Within rev-vdW-DF2, a (010)-oriented surface of AgH₃NBr [No. 11] (5.9 Å thin film) is found to have a theoretical smallest direct gap of 2.504 eV.

Sc4As3S [Cmmm] (+2% biaxial strain in the (001) plane) was studied in DFT (r2SCAN), where its longest distance from Sc to its first shell of neighbours equals 2.769 Å and its strain normal to the (001) plane equals -1.136 %.

BaCuBr5 [C2/c] was studied in r2SCAN+rVV10 shifted to the HSE06 gap, where its theoretical onset above band gap equals 0.52 eV, its onset of direct absorption at 10 per μm equals 1.20 eV, its direct absorption at 589 nm equals 41 per μm and its efficiency of an ideal solar cell 0.5 μm thick by direct absorption equals 13.7 %.

Within DFT (r2SCAN), YPt₈ [No. 139] is found to have a resistivity times mean free path along worst axis of 7.97 ×10⁻¹⁶ Ω m².

Within DFT (r2SCAN), LaNiNH₂ [No. 123] is found to have a density of 6.79 g/cm³, an energy above competing phases of 37 meV/atom, a cohesive energy of 4.30 eV/atom and a states at Fermi level of 0.10 per eV per atom.

Within DFT (r2SCAN), VRu [Pmma] is found to have a nearest neighbours (V–Ru) of 2.49 Å and a nearest neighbours (V–V) of 2.50 Å.

Na2Sc2Sb2O [I4/mmm] was studied in DFT (r2SCAN), where its permittivity at 633 nm (ε1) equals 8.3 and its permittivity at 633 nm (ε2) equals 7.4.

Within DFT (r2SCAN), MgAgSb (magnesium silver antimonide) [No. 62] is found to have a theoretical band gap of 0.00 eV. As measured, MgAgSb (I-4c2) has a band gap of 0.16 eV (estimate from experiment).

AlTaO₄ (aluminum tantalate) [No. 109] was studied in DFT (r2SCAN), where its mean on site force constant (Al) equals 262 N/m, its mean on site force constant (Ta) equals 517 N/m and its mean on site force constant (O) equals 261 N/m.

Within r2SCAN+rVV10, Ca₃Y₃ScSe₈ [No. 166] is found to have a states at the Fermi level per eV per atom of its element (Ca 3d) of 0.23, a states at the Fermi level per eV per atom of its element (Y 4d) of 0.71, a states at the Fermi level per eV per atom of its element (Sc 3d) of 0.67 and a states at the Fermi level per eV per atom of its element (Se 4p) of 0.044.

Within hybrid DFT (HSE06), a Si_As-S_As pair in GaAs (gallium arsenide) is found to have a binding energy (positive if they attract) (S_As(+1) + Si_As(-1) → S_As–Si_As(0)) of 0.30 eV.

Within r2SCAN+U+rVV10, CuCrO4 [Cmcm] is found to have a volume of 11.5 Å³ per atom.

Within r2SCAN + SOC, CsK₂V₃F₁₂ [No. 2] is found to have a spin magnetisation of 0.23 T.

a film of PtSi (101) on ZnSe (110) was studied in r2SCAN+rVV10 with HSE06 band edges (remark: this method failed a lab check: a barrier's change between two metals on one substrate), where its electron barrier equals 1.23 eV and its hole barrier equals 1.11 eV.

ScPd₅ [No. 189] was studied in DFT (r2SCAN), where its states at the Fermi level equals 0.39 per eV per atom.

beta-MoB [Cmcm] was studied in PBEsol+DMFT, where its largest lasting moment of a d shell in the paramagnet equals 0.088 μB, its largest instantaneous moment of a d shell equals 1.718 μB and its mass enhancement of the quasiparticles equals 1.085.